{"compound": "hexagonal HfRuSi", "space_group": "P6̄m2, hexagonal", "method": "PBEsol+DMFT", "max. long-lived d moment (PM state) [μ_B]": 0.075, "largest instantaneous d-shell magnetic moment [μ_B]": 1.460, "quasiparticle mass enhancement factor m*/mb": 1.056}
{"compound": "Sc5SiS4", "space_group": "I4/m", "method": "r²SCAN", "number of electrons in occupied 3d states per Sc atom": 1.9, "normalized first moment of the occupied Sc 3d projected density of states about EF [eV]": -3.47, "number of electrons in occupied 3p states per Si atom": 3.4, "normalized first moment of the occupied Si 3p projected density of states about EF [eV]": -2.39, "number of electrons in occupied 3p states per S atom": 4.8, "normalized first moment of the occupied S 3p projected density of states about EF [eV]": -5.39}
{"compound": "monoclinic RbTlHgS₂", "space_group": "P2/c, monoclinic", "method": "HSE06", "calculated E_gap [eV]": 2.5}
{"compound": "OsC6N4H8Cl4", "space_group": "P-1", "method": "r2SCAN+rVV10", "magnitude of the spin contribution to the osmium magnetic moment in the presence of SOC [μ_B]": 0.89}
{"compound": "rhombohedral Ca₃Y₃ScSe₈", "space_group": "R3̄m, rhombohedral", "method": "r2SCAN+rVV10", "mean atomic volume [Å3/atom]": 26}
{"compound": "amorphous SiO2/largely crystalline HfO2 with an oxide layer of 50% C and 50% Ta", "method": "r2SCAN with HSE06's opening", "remark": "a learned potential made the glass", "calculated VBM-to-CBM gap of the slab [eV]": 4.730}
{"compound": "monoclinic BaPdScSe₃", "space_group": "P2₁/m, monoclinic", "method": "r2SCAN+rVV10", "R at λ = 450 nm [%]": 32, "R at λ = 550 nm [%]": 29, "R at λ = 633 nm [%]": 25, "R at λ = 650 nm [%]": 24}
{"compound": "orthorhombic InAsSe", "space_group": "Pnma, orthorhombic", "system": "arsenic vacancy (VAs), at the chemical potential limit most favorable to the defect", "method": "r2SCAN+rVV10 with HSE06 band edges", "defect formation energy at the valence band maximum (q = 0) [eV]": 1.45, "defect formation energy at the valence band maximum (q = -1) [eV]": 1.50}
{"compound": "Mo2Rh", "space_group": "I4/mmm", "method": "r²SCAN", "EFG Vzz (Mo) [×10²¹ V/m²]": -3.18, "electric field gradient asymmetry η at the molybdenum nucleus": 0.00, "absolute value of eQV_zz/h at the molybdenum nucleus [MHz]": 1.69, "highest nuclear quadrupole resonance frequency of molybdenum [MHz]": 0.508, "EFG Vzz (Rh) [×10²¹ V/m²]": -0.64, "electric field gradient asymmetry η at the rhodium nucleus": 0.00}
{"compound": "monoclinic La₄SBr₅", "space_group": "C2/m, monoclinic", "method": "r2SCAN+rVV10", "CIELAB lightness": 62, "a*": 6, "b* value": 17, "metric chroma C*ab": 18}
{"compound": "orthorhombic BaAu₂SnSe₄", "space_group": "C222₁, orthorhombic", "method": "r2SCAN+rVV10 shifted to the HSE06 gap", "refractive index n along [100] at λ = 589 nm": 3.70, "RI at 589 nm (along b)": 3.28, "index of refraction along c at a wavelength of 589 nm": 3.36}
{"compound": "monoclinic La₄Ir₂In₅", "space_group": "P2/m, monoclinic", "method": "r²SCAN", "NN La–Ir separation [Å]": 2.86, "NN Ir–In separation [Å]": 2.94, "shortest In–In bond length [Å]": 3.01}
{"compound": "tetragonal CrNi₁₄Ge", "space_group": "P4/mmm, tetragonal", "method": "r²SCAN", "d ln M/d ln V": 1.49, "K [GPa]": 201}
{"compound": "RuPd2NiGe2", "space_group": "P-4m2", "system": "+1.5% uniaxial strain along [001], other dimensions held", "method": "PET-OMat-S (machine-learned potential)", "lowest zone-center optical phonon frequency (negative if imaginary) [1/cm]": 64.82}
{"compound": "monoclinic CrFe₂Pd₈", "space_group": "C2/m, monoclinic", "method": "r²SCAN", "Drude plasma frequency [eV]": 3.55, "Fermi velocity vF (rms) [×10⁵ m/s]": 3.69, "ρ0 × λ [×10⁻¹⁶ Ω m²]": 18.8, "smallest intraband plasma frequency [eV]": 3.17, "ħω_p (max) [eV]": 4.01, "ρλ along the most favorable axis [×10⁻¹⁶ Ω m²]": 15.4}
{"compound": "Tl2O3", "space_group": "R-3c", "system": "(10-14) surface", "method": "r²SCAN", "surface energy γ [J/m^2]": 0.8}
{"compound": "orthorhombic Zr₃Rh₃Ga", "space_group": "Cmcm, orthorhombic", "method": "r²SCAN", "Fermi-surface variation of the superconducting energy gap Δ calculated with r2SCAN [%]": 31, "r2SCAN superconducting coherence length in the clean limit [nm]": 153, "London magnetic penetration depth of the defect-free crystal [nm]": 73, "electron–phonon coupling constant times mean square phonon energy in r2SCAN [meV²]": 126, "logarithmic average phonon frequency ω_log in r2SCAN [meV]": 12.0}
{"compound": "triclinic Li₂C₂O₄·8H₂O", "space_group": "P1̄, triclinic", "method": "r²SCAN", "incompressibility [GPa]": 22}
{"compound": "NaTl3Th2Te6", "space_group": "C2/m", "method": "r2SCAN+rVV10", "average Bader volume of Na [Å3]": 10.4, "average Bader volume of Tl [Å3]": 32.6, "average Bader volume of Th [Å3]": 24.2, "average Bader volume of Te [Å3]": 46.0}
{"compound": "tetragonal BaMg₂Sb₂", "space_group": "I4/mmm, tetragonal", "method": "r2SCAN+rVV10", "average on-site IFC (Ba) [N/m]": 31, "average on-site IFC (Mg) [N/m]": 76, "average on-site IFC (Sb) [N/m]": 85}
{"compound": "orthorhombic Ni₅GaP₂", "space_group": "Immm, orthorhombic", "method": "r²SCAN", "formation energy per atom [eV/atom]": -0.4}
{"compound": "monoclinic K₂Sr₂TeO₆", "space_group": "C2/m, monoclinic", "method": "r²SCAN", "n-type DOS effective mass [m0]": 0.52, "CB effective density of states at 300 K [cm^-3]": 9.3e+18, "energy separation between the two lowest conduction bands [eV]": 2.96, "hole effective mass [m0]": 5.8, "valence-band density-of-states effective mass [m0]": 6.1, "hole effective density of states (Nv) at 300 K [cm^-3]": 3.8e+20}
{"compound": "monoclinic K₃U₂VTe₆", "space_group": "C2/m, monoclinic", "method": "r2SCAN+rVV10", "NN V–Te separation [Å]": 2.94, "NN U–Te separation [Å]": 3.10, "NN K–Te separation [Å]": 3.44}
{"compound": "triclinic ScPSe₄", "space_group": "P1̄, triclinic", "method": "HSE06 + SOC", "S (undoped, highest-σ direction, 900 K) [μV K⁻¹]": -19, "zero-doping Seebeck coefficient at 900 K in the second most conductive principal direction [μV K⁻¹]": -878, "intrinsic thermopower along the third most conductive direction at 900 K [μV K⁻¹]": 328}
{"compound": "tetragonal La₂Ni₃AuSn₄", "space_group": "P4̄m2, tetragonal", "method": "r²SCAN", "EFG Vzz (La) [×10²¹ V/m²]": 3.29, "electric field gradient asymmetry η at the lanthanum nucleus": 0.29, "absolute value of eQV_zz/h at the lanthanum nucleus [MHz]": 16.4, "highest nuclear quadrupole resonance frequency of lanthanum [MHz]": 3.48}
{"compound": "TaCoIrZn", "space_group": "F-43m", "method": "r²SCAN", "Néel transition temperature [K]": 484, "magnetic transition temperature (MFA) [K]": 639, "bandwidth of the spin-wave dispersion [meV]": 493, "largest spin-wave velocity [km/s]": 86}
{"compound": "monoclinic Mg₂FeO₃", "space_group": "Cm, monoclinic", "method": "r2SCAN+U", "EFG Vzz (Fe) [×10²¹ V/m²]": 17.3, "electric field gradient asymmetry η at the iron nucleus": 0.11}
{"compound": "kagome-staircase Ni₃V₂O₈", "method": "r2SCAN+U", "αV/3 at 300 K [10⁻⁶/K]": 7.1, "mean coefficient of linear thermal expansion from 300 to 1000 K [10⁻⁶/K]": 8.5, "direction-averaged linear thermal expansivity at 300 K from a full quasi-harmonic calculation [10⁻⁶/K]": 7.2, "average Gruneisen parameter at 300 K": 1.03, "isochoric temperature derivative of pressure at 300 K [MPa/K]": 2.9, "zero-point lattice expansion ΔV/V [% of volume]": 0.74, "experiment": "linear thermal expansion coefficient 8 10⁻⁶/K (295 K)"}
{"compound": "orthorhombic Sc₅Ge₄", "space_group": "Pnma, orthorhombic", "method": "PBEsol", "Eliashberg coupling constant λ": 0.41, "proportion of the total e-ph coupling strength λ carried by the three lowest-lying branches [%]": 21, "superconducting Tc [K]": 0.27, "superconducting critical temperature Tc (anisotropic calculation) [K]": 0.33, "McMillan Tc [K]": 0.34, "superconducting transition temperature from the Allen–Dynes formula [K]": 0.35}
{"compound": "tetragonal ordered Sr₀.₃₇₅Ca₀.₆₂₅", "space_group": "P4mm, tetragonal", "method": "r²SCAN", "d ln M/d ln V": -0.16}
{"compound": "Cd5HgSTe5", "space_group": "Pmm2", "method": "TASK", "mh* (harmonic average over directions) [m0]": 0.277}
{"compound": "cubic Pt₃Ga₇", "space_group": "Im3̄m, cubic", "system": "conduction-band electrons", "method": "r2SCAN + SOC", "remark": "The undoped crystal's own electrons and holes change the coefficient by 10 μV/K or more up to 10²¹ per cm³ at 300 K, up to 10²¹ at 600 K and up to 10²¹ at 900 K, and the second set's often at heavier doping and lower temperature too. Those values, of which some even have their sign reversed, hang on the overlap, and on giving electrons and holes the same relaxation time. HSE06 gives these bands no gap", "Seebeck coefficient at 300 K and a carrier concentration of 1e+18 cm⁻³ [μV K⁻¹]": -1, "Seebeck coefficient at 300 K and a carrier concentration of 1e+19 cm⁻³ [μV K⁻¹]": -1, "Seebeck coefficient at 300 K and a carrier concentration of 1e+20 cm⁻³ [μV K⁻¹]": -1, "Seebeck coefficient at 300 K and a carrier concentration of 1e+21 cm⁻³ [μV K⁻¹]": 1}